DFT results

| compound | symmetry | case | theory | remark | result | measured |
|---|---|---|---|---|---|---|
| MgMn2SnO6 | R3 | - | r2SCAN+U | - | Mn–O nearest-neighbor distance 1.93 Å; Sn–O nearest-neighbor distance 2.03 Å; Mg–O nearest-neighbor distance 2.07 Å | - |
| MoReSe4 | #11 | - | LDA | - | density of states N(E) averaged over approximately E_F ± 0.4 eV 0.348 states/eV per atom | - |
| P4_2/mnm cobalt(II) fluoride (110)/Pnma Ca3SiO(001) stack | - | - | r2SCAN+rVV10 | - | separation work 1.65 J/m^2; shortest interatomic distance across the interface 2.22 Å; interface dipole potential 2.93 eV | - |
| BaBi2O4 | C2/m | - | r2SCAN+rVV10 | - | Bi–O nearest-neighbor distance 2.02 Å; Ba–O nearest-neighbor distance 2.64 Å | - |
| AsClO4Th | #12 | - | r2SCAN | - | average net Bader charge per Th atom 2.89 e; average net Bader charge per As atom 2.90 e; average net Bader charge per O atom -1.27 e; average net Bader charge per Cl atom -0.71 e | - |
| BiCo4Mn4Sb3 | #215 | - | TM | - | density of states N(E) averaged over approximately E_F ± 0.4 eV 0.660 states/eV per atom; spin polarization around the Fermi energy 59.45 %; largest single-site spin moment (m_max) 3.294 Bohr magnetons | - |
| AgAt6Cs2Y | #225 | - | r2SCAN+rVV10 | - | cell volume per atom 46.4 A^3/atom | - |
| AlGaGe2Si4Te2 | #166 | - | HSE06 | - | calculated E_g (direct) 1.58 eV | - |
| CaSeO3 | P21/c | - | r2SCAN+rVV10 | - | stiffness coefficient c11 25.2 GPa; stiffness coefficient c12 12.6 GPa; stiffness coefficient c13 18.4 GPa; stiffness coefficient c22 106 GPa; stiffness coefficient c23 25.8 GPa; stiffness coefficient c33 71.8 GPa | - |
| S8Sn3Ti | #10 | two-dimensional crystal, 2-layer | PET-OMAD-S+D3(BJ) (machine-learned potential) | - | energy of cleavage 0.58 J/m^2 | - |
| K4Ge(P2S6)2 | C2/c | - | r2SCAN+rVV10 | - | ΔE_f -0.79 eV per atom | - |
| Au10LaSr | #47 | - | r2SCAN | - | Drude plasma frequency 5.00 eV; square root of the mean-square Fermi velocity 6.98 ×10⁵ m/s; ρλ 15.2 ×10⁻¹⁶ Ω m²; smallest principal plasma frequency 3.57 eV; highest plasma frequency ω_p in any direction 6.86 eV; product of bulk resistivity and mean free path (ρ_0λ) along the optimal axis 8.88 ×10⁻¹⁶ Ω m² | - |
| SrZrO3 (strontium zirconium oxide) | #74 | - | HSE06 | - | calculated bandgap energy 5.13 eV | - |
| amorphous SiO2/largely crystalline HfO2 with an oxide layer of 75% Sn and 25% Nb | - | - | r2SCAN | a learned potential made the glass | shift in threshold voltage -0.129 V; increase in stack thickness 2.932 Å; energy per cation with respect to the bulk crystalline oxide 0.614 eV | - |
| Sr3Al2TaO9 | P-3m1 | - | r2SCAN | - | density of states at the Fermi energy 0.22 per eV per atom | - |
| CsPu2Cl7 | Cmmm | - | r2SCAN+rVV10 | - | convex hull distance ΔE_hull 31 meV atom⁻¹; energy of cohesion 4.20 eV per atom; ρ 4.42 g/cm³; E_form (SOC) -2.443 eV per atom | CsPu2Cl7 (phase not stated): formation enthalpy = -2399.4 kJ/mol (single crystal, 298.15 K, derived from reaction data) |
| TaV4W | #216 | - | HSE06 | - | lowest ω_opt(Γ) (< 0 if imaginary) 167.5 1/cm | - |
| Ni5ScZn7 | #44 | - | r2SCAN | - | number of 3d electrons per scandium atom in filled states 2.1; occupied Sc 3d band center relative to the Fermi level -2.24 eV; number of 3d electrons per nickel atom in filled states 9.0; occupied Ni 3d band center relative to the Fermi level -1.89 eV; number of 3d electrons per zinc atom in filled states 10; occupied Zn 3d band center relative to the Fermi level -7.49 eV | - |
| HfNiP | #187 | - | r2SCAN | - | ΔE_f -1.16 eV per atom | - |
| Ba4GeSn11 | #44 | - | r2SCAN | - | polycrystalline transverse sound velocity 1.934 km s⁻¹; θ_D from the mean sound velocity 203.0 K | - |
| Br6CrK2Li | #164 | - | r2SCAN+U+rVV10 | - | convex hull distance ΔE_hull 1 meV atom⁻¹; ρ 3.60 g/cm³ | - |
| C2Nb3Sn2Zr | #156 | - | r2SCAN | - | bare intraband plasma frequency ħω_p 4.84 eV; minimum unscreened ħω_p over polarizations 2.94 eV; lowest plasmon energy 17.92 eV; opaque-surface solar absorptance α_sol 42 %; T_lum (film thickness 10 nm) 30 %; spectral width of the hyperbolic regime 0.00 eV | - |
| α-chromium(III) oxyhydroxide | #160 | - | r2SCAN+U+rVV10 | - | convex hull distance ΔE_hull 20 meV atom⁻¹; ρ 4.10 g/cm³ | CrO(OH) (bracewellite, Pnma): density = 4.286 g/cm³ (X-ray density) |
| ceria (CeO2) | Fm-3m | O vacancy | HSE06 | shallow levels aren't counted | maximum stable charge 2 e | - |
| Pd8SbSn2 | #71 | - | r2SCAN | - | abs. cross section per particle volume (small sphere in water, 400–700 nm) 23 μm²/μm³; abs. cross section per particle volume (small sphere in water, 700–1350 nm) 5.1 μm²/μm³ | - |
| zincblende magnesium telluride | - | - | PBEsol+D3(BJ) | - | cell volume per atom 32.4 A^3/atom | MgTe (P63mc): volume = 32.42 Å³/atom (diffraction) |
| Ir2MnTa | #119 | - | PBEsol | not the ground state | density of states N(E) averaged over approximately E_F ± 0.2 eV 0.823 states/eV per atom; mean magnitude of the group velocity on the Fermi surface 2.974 10⁵ m/s; spin polarization around the Fermi energy 2.11 %; VRH shear modulus G 130.9 GPa; aggregate Young's modulus Y (VRH) 338.1 GPa; C11 420.3 GPa | - |
| Mg2N6Ta2Ti | #12 | - | HSE06 with spin–orbit coupling | - | intrinsic Seebeck coefficient at 900 K -41 uV/K | - |
| AsTe3 | #123 | - | PBEsol | - | ρ 6.715 g/cm³; average distance from each atom to its closest neighbor 3.047 Å; lattice parameter a 4.309 Å; c 6.095 Å; As-site bond length averaged over the 6 nearest neighbours 3.047 Å | - |
| MnS8Ta4 | #194 | - | r2SCAN | - | cell volume per atom 18.7 A^3/atom | - |
| AgCa5Cu2 | #140 | - | r2SCAN | - | ε′(633 nm) -11; Im(ε) at 633 nm 7.3 | - |
| Mn6Ta5Ti | #65 | - | r2SCAN | - | Drude plasma frequency 4.69 eV; square root of the mean-square Fermi velocity 6.03 ×10⁵ m/s; ρλ 14.8 ×10⁻¹⁶ Ω m²; smallest principal plasma frequency 4.45 eV; highest plasma frequency ω_p in any direction 4.85 eV; product of bulk resistivity and mean free path (ρ_0λ) along the optimal axis 14.2 ×10⁻¹⁶ Ω m² | - |